DFT results

VO(SeO3) in P2_1/c by hybrid DFT (HSE06) => theoretical band gap 3.20 eV
Pd4Cu3As (palladium copper arsenide) in I4/mmm by DFT (r2SCAN) (remark: elastically unstable) => density 10.5 g/cm³
Pd2PtAuZn intermetallic in Cmcm by DFT (PBEsol) => density of states within about 0.2 eV of the Fermi level 0.654 states/eV per atom, shear modulus (Hill average) 55.03 GPa, Young's modulus (Hill average) 151.2 GPa, Poisson's ratio (Hill average) 0.373, longitudinal speed of sound in a polycrystal 4.246 km/s, transverse speed of sound in a polycrystal 1.909 km/s
Pb2Ge3 (lead germanide) in R-3m, lattice fixed to that of Sn2Ge3 by hybrid DFT (HSE06) => density of states within about 0.2 eV of the Fermi level 0.139 states/eV per atom
HfZr2S3Se3 in R3, -1% uniaxial deformation along [11-20] by r2SCAN+D3(BJ) => volume 23.8 Å³ per atom
Sr2ZnPN in P2_1/m by DFT (r2SCAN) => field gradient Vzz (N) -2.52 ×10²¹ V/m², field gradient's asymmetry (N) 0.97, quadrupole coupling size (N) 1.25 MHz, highest NQR line (N) 1.24 MHz
TiS5 (titanium sulfide) in Cmcm, holes by HSE06 with spin–orbit coupling => Seebeck coefficient at 600 K (doping 1e+18 per cm³) -3 μV/K, Seebeck coefficient at 600 K (doping 1e+19 per cm³) 49 μV/K, Seebeck coefficient at 600 K (doping 1e+20 per cm³) 60 μV/K
β-(AlxGa1−x)2O3 (x = 0.625)/β-Ga2O3 interface (substrate: β-Al1.25Ga0.75O3(010)) by a dielectric-dependent hybrid with spin–orbit coupling (remark: this method failed a lab check: barrier for holes) => hole barrier from the first layer into the second -0.065 eV
Zr6ScGa2C3 in C2/m by HISS => volume 17.4 Å³ per atom
Zr2Nb2Cr6CoNi in P2/m by MACE-MPA-0 (machine-learned potential) => volume 14.3 Å³ per atom
Fm-3m Au(111)/Pnma SrCaSn(001) interface by r2SCAN+rVV10 (remark: this method failed a lab check: work of separation) => work of separation 1.82 J/m²
Rb4KCe3Se8 in R-3m by r2SCAN+rVV10 => states at the Fermi level 0.94 per eV per atom
ScHfCuZn intermetallic in P4mm by DFT (r2SCAN) => field gradient Vzz (Zn) -0.29 ×10²¹ V/m², field gradient's asymmetry (Zn) 0.00, quadrupole coupling size (Zn) 0.842 MHz, highest NQR line (Zn) 0.253 MHz
NbNi intermetallic in P2_1/m, lattice fixed to that of MoNi by DFT-LDA => density of states within about 0.2 eV of the Fermi level 0.969 states/eV per atom, mean Fermi velocity 3.328 10⁵ m/s
IrO2 in Pa-3 by rev-vdW-DF2 => theoretical band gap 0.00 eV [experiment: IrO2 (rutile, P42/mnm): band gap = 0 eV (metallic, no gap)]
U2N2Se in P-3m1 by DFT (r2SCAN) => states at Fermi level with spin-orbit coupling 0.89 per eV per atom
Bi4Si3O12 in I-43d by vdW-DF2 => elastic constant C33 129 GPa, elastic constant C44 45.5 GPa, elastic constant C66 45.5 GPa
Ba2HfGeO6 in P4/mmm by DFT (r2SCAN) (remark: doubtful) => mean electron mass 0.41 electron masses
RhSb3 (rhodium antimonide) in Im-3 by DFT (r2SCAN) => rms displacement along one axis at 298 K (Rh) 0.062 Å, rms displacement along one axis at 298 K (Sb) 0.074 Å
Sc3MgNi8 intermetallic in R3m by DFT (r2SCAN) => interband ε2 (0.5 eV) 108, interband ε2 (0.75 eV) 65, interband ε2 (1 eV) 36, interband ε2 (1.25 eV) 38, interband ε2 (1.5 eV) 40, interband ε2 (2 eV) 17
K2PbZnCl6 (potassium lead zinc chloride) in R-3 by r2SCAN with spin–orbit coupling => valence spin splitting 0.00 meV, valence spin splitting coefficient α 0.00 eV Å, conduction spin splitting 0.00 meV, conduction spin splitting coefficient α 0.00 eV Å
Sr3Ga3Al in C2/m by DFT (r2SCAN) => mean interband ε2 from 800 to 2500 nm 24
BaMg9Ga3 intermetallic in C2/m by DFT (r2SCAN) => mean Bader basin volume (Ba) 29.5 Å³, mean Bader basin volume (Mg) 12.9 Å³, mean Bader basin volume (Ga) 46.3 Å³
Hf3NbZn8 intermetallic in P3m1 by DFT (r2SCAN) => states at the Fermi level 0.45 per eV per atom
Ru2RhPt6 intermetallic in C2/m by DFT (r2SCAN) => field gradient Vzz (Ru) 1.23 ×10²¹ V/m², quadrupole coupling size (Ru) 13.6 MHz, highest NQR line (Ru) 3.90 MHz
Rb4Ge(P2S6)2 in C2/c, at the r2SCAN+rVV10 geometry by r2SCAN with spin-orbit coupling => theoretical band gap 2.45 eV [experiment: Rb4Ge(P2S6)2 (monoclinic): band gap = 3.0 eV]
Sr3In4Ga2As6 (strontium indium gallium arsenide) in P6_3mc, (10-10) surface plane by DFT (r2SCAN) => work function 3.41 eV
La3CeCu2O8 in Amm2, at 4 GPa by hybrid DFT (HSE06) => largest spin moment on one atom 0.042 μB
ReB2-type MnB2 by DFT (r2SCAN) => largest atomic moment 0.60 μB, magnetisation 0.00 T, size of the spin polarisation at Fermi level 0.00 %, lead of parallel spins over the best other order -11 meV per magnetic atom [experiment: MnB2 (AlB2 type, P6/mmm): saturation moment per atom = 0.0633 μB; MnB2 (P6/mmm): ordered moment = 2.6 μB (powder, for Mn, neutron diffraction)]
BaB2Se6 in Cmce, neutral missing barium atom, Ba-rich growth conditions by DFT (r2SCAN) => unrelaxed formation energy 6.98 eV
In0.8125Ga0.1875As0.6875P0.3125/InxAl1−xP (x = 0.625) interface (substrate: InP(001)) by HSE06 with spin–orbit coupling => electron barrier from the first layer into the second 0.781 eV, hole barrier from the first layer into the second 0.427 eV, theoretical first layer's gap 0.728 eV, theoretical second layer's gap 1.94 eV
Fe3PdP4 (iron palladium phosphide) in Pm by DFT (r2SCAN) => states at the Fermi level 0.17 per eV per atom